Formula & Symmetry & System & Theory & Remark & Result & expt. \\
\hline
Al1 In2 Sr8 & Immm & - & r2SCAN meta-GGA & - & In 5s orbital occupancy per atom 1.6; E$_{F}$-referenced center of mass of the occupied In 5s partial DOS -4.96 eV; In 5p orbital occupancy per atom 3.9; E$_{F}$-referenced center of mass of the occupied In 5p partial DOS -0.90 eV; Al 3p orbital occupancy per atom 3.7; E$_{F}$-referenced center of mass of the occupied Al 3p partial DOS -1.03 eV & - \\
beryllium hydride & P4$_{1}$2$_{1}$2 & - & HSE06 hybrid DFT & - & atomic volume 7.8 Å³ per atom & BeH2 (Ibam): volume = 8.09 Å³/atom (diffraction) \\
C1 Li1 Si1 & P-3m1 & - & r2SCAN meta-GGA & - & calculated density 2.08 g/cm3; energy above the convex hull of competing phases 112 meV/atom; energy of cohesion 4.76 eV atom⁻¹; density of states at the Fermi level 0.02 per eV per atom & - \\
Ga2 Mo1 O6 Sc1 & C2/c & - & r2SCAN+U & - & Sc-site V$_{zz}$ 2.02 ×10²¹ V/m²; asymmetry parameter η of the Sc EFG tensor 0.87; Sc NQCC (absolute value) 10.7 MHz; Sc NQR frequency ν$_{NQR}$ (highest line) 2.11 MHz; Ga-site V$_{zz}$ -3.48 ×10²¹ V/m²; asymmetry parameter η of the Ga EFG tensor 0.66 & - \\
Cl1 F6 Np2 & Immm & - & r2SCAN+U & - & F 2p orbital occupancy per atom 5.5; E$_{F}$-referenced center of mass of the occupied F 2p partial DOS -5.26 eV & - \\
InSiPS & Cmc21 & - & r2SCAN+rVV10 & - & net magnetization 0.00 μB/atom & - \\
La4 Rh7 Sb6 & Im-3m & - & r2SCAN meta-GGA & - & Sb NQCC (absolute value) 165 MHz; Sb NQR frequency ν$_{NQR}$ (highest line) 49.5 MHz & - \\
Al1 Mg1 Ni1 Rh1 & F-43m & - & r2SCAN meta-GGA & - & unscreened Drude ħω_p 5.38 eV; lowest plasmon energy ħω_pl 17.02 eV; plasmonic quality factor −ε$_{1}$/ε$_{2}$ at 633 nm 0.31; solar absorptance at zero transmittance 40 %; daylight transmission at 10 nm thickness 33 %; mean ε2 over 800–2500 nm (interband only, no Drude term) 24 & - \\
Bi7 Fe3 O21 Ti3 & Cm & - & r2SCAN+U & - & pressure coefficient of the band gap dE_g/dP -23.4 meV/GPa; calculated band gap volume deformation potential 1.83 eV; calculated change in the smallest direct energy gap per unit volumetric strain 1.83 eV; d ln M/d ln V 0.15; bulk modulus −V(∂P/∂V) 78.3 GPa & - \\
In1 Np2 Pt2 & P4/mbm & - & r2SCAN meta-GGA & - & maximum local spin magnetic moment μ$_{spin}$ within a sphere 3.54 Bohr magnetons; energy of the lowest competing magnetic order relative to the lowest altermagnetic order -125 meV per magnetic atom & - \\
Ce(001) in contact with BP(110) & - & - & r2SCAN+rVV10 with HSE06 band edges & - & φ$_{Bn}$ 1.18 eV & - \\
Ga3 La2 Zn1 & Fmmm & - & r2SCAN meta-GGA & - & resistivity × MFP, worst axis 32.6 ×10⁻¹⁶ Ω m²; transport spin polarization P$_{t}$ 18 % & - \\
silver tricyanomethanide & Ima2 & - & SevenNet-0+D3(BJ) (machine-learned potential) & doubtful: it relaxed to a cell whose proportions differ from the given one's by over 8% & E$_{form}$ 0.41 eV atom⁻¹ & - \\
cesium hydroxide & Pnma & carbon on the oxygen site (CO), growth conditions most conducive to defect formation & r2SCAN with HSE06 band edges & further charges may be stable & defect formation enthalpy with the Fermi energy at midgap 3.08 eV & - \\
In3 Mg1 Y4 & I4/mmm & - & r2SCAN meta-GGA & - & Y 4d projected DOS at the Fermi level (states/eV per Y atom) 0.81; In 5s projected DOS at the Fermi level (states/eV per In atom) 0.024; In 5p projected DOS at the Fermi level (states/eV per In atom) 0.19 & - \\
C8H8Br2N2O3 & Cc & - & r2SCAN+rVV10 & - & calculated E$_{g}$ 2.69 eV & - \\
Ga1 Li2 Rh1 & F-43m & - & r2SCAN meta-GGA & - & atomic volume 13.1 Å³ per atom & volume = 13.72 Å³/atom (diffraction) \\
Pd2 Si1 Zn1 & Cmcm & - & r2SCAN meta-GGA & - & imaginary part of the interband dielectric function at 3 eV 10; imaginary part of the interband dielectric function at 5 eV 7.1 & - \\
trirutile Ta$_{2}$VO$_{6}$ & - & biaxially strained by -1% in the (100) plane & r2SCANh & not the ground state & calculated E$_{g}$ 1.09 eV & - \\
Sb10 Sr11 & I4/mmm & - & r2SCAN+rVV10 & - & Sr 4d projected DOS at the Fermi level (states/eV per Sr atom) 0.13; Sb 5s projected DOS at the Fermi level (states/eV per Sb atom) 0.023; Sb 5p projected DOS at the Fermi level (states/eV per Sb atom) 0.45 & - \\
Al1 Cu1 Mo5 Ru1 & Pmm2 & - & DFT (PBEsol) & without LO-TO splitting & top zone-centre optical mode 370 cm⁻¹ & - \\
molybdenum diphosphide & Cmc2$_{1}$ & biaxially strained by +1% in the (100) plane & vdW-DF3-opt1 & - & electronic density of states near the Fermi level (within about 0.2 eV) 0.167 states/eV per atom; ΔE vs. the undeformed cell 3.560 meV/atom; mean in-plane stress (negative in compression) 3.849 GPa & - \\
Ba2 H7 O7 Tl1 & C2/c & - & HSE06 hybrid DFT & - & high-frequency dielectric constant ε$_{∞}$ 2.90; refraction index 1.70; birefringence 0.032; normal-incidence reflectance below the band gap 0.068; electronic part of the polarisability (α$_{el}$) 18.8 Å³ per formula unit & - \\
Ag1 Au5 Pd6 & P2/m & - & r2SCAN meta-GGA & - & atomic volume 16.1 Å³ per atom & - \\
sodium tetratitanate & P-3c1 & - & DFT (PBEsol) & - & calculated density 3.72 g/cm3; energy above the convex hull of competing phases 16 meV/atom & - \\
Fe1 Ga1 O6 Y2 & P2$_{1}$/c & - & r2SCAN+U & - & calculated density 5.94 g/cm3; energy above the convex hull of competing phases 25 meV/atom & - \\
Ag2InF5 & Cmcm & - & r2SCAN + spin-orbit coupling & The undoped crystal's own electrons and holes change the coefficient by 10 μV/K or more up to 10¹⁸ per cm³ at 900 K, and the second set's often at heavier doping and lower temperature too. Those values hang on the gap, and on giving electrons and holes the same relaxation time. r2SCAN usually makes a gap too narrow. HSE06 gives these bands a gap of 2.95 eV; The holes are so heavy that they may hop rather than move in bands, which the calculation assumes & intrinsic thermopower at 900 K with a scattering rate proportional to the density of states -830 uV/K & - \\
15R-zinc sulphide & - & interstitial zinc (Zn$_\text{i}$) & r2SCAN with HSE06 band edges & - & transition level ε(+2/+1) measured from the VBM 2.25 eV; transition level ε(+2/+1) measured down from the CBM 1.17 eV; transition level ε(+1/0) measured from the VBM 2.36 eV; transition level ε(+1/0) measured down from the CBM 1.06 eV & - \\
cobalt triphosphide & Im-3 & arsenic on the phosphorus site (AsP), growth conditions most conducive to defect formation & r2SCAN with HSE06 band edges & - & energy of formation for net charge 0 with the electron chemical potential at the VBM 0.18 eV & - \\
α-PbO2-type germania & - & hole-type charge carriers & r2SCAN + spin-orbit coupling & - & maximum power factor divided by relaxation time at 300 K 18 ×10¹⁰ W/(m K² s); maximum power factor divided by relaxation time at 600 K 46 ×10¹⁰ W/(m K² s); maximum power factor divided by relaxation time at 900 K 57 ×10¹⁰ W/(m K² s) & - \\
Cu3 S3 Te1 V1 & R3m & - & r2SCAN meta-GGA & - & shear modulus G 27.3 GPa; elastic modulus (E) 68.1 GPa; Poisson's coefficient ν 0.25; calculated density 4.64 g/cm3; bulk modulus −V(∂P/∂V) 44.9 GPa; A$_{U}$ 0.20 & - \\
C2 Cs1 O2 & C2/m & - & r2SCAN meta-GGA & - & single-crystal elastic constant C11 28.9 GPa; single-crystal elastic constant C12 11.5 GPa; single-crystal elastic constant C13 15.4 GPa; single-crystal elastic constant C22 46.9 GPa; single-crystal elastic constant C23 22.5 GPa; single-crystal elastic constant C33 26.1 GPa & - \\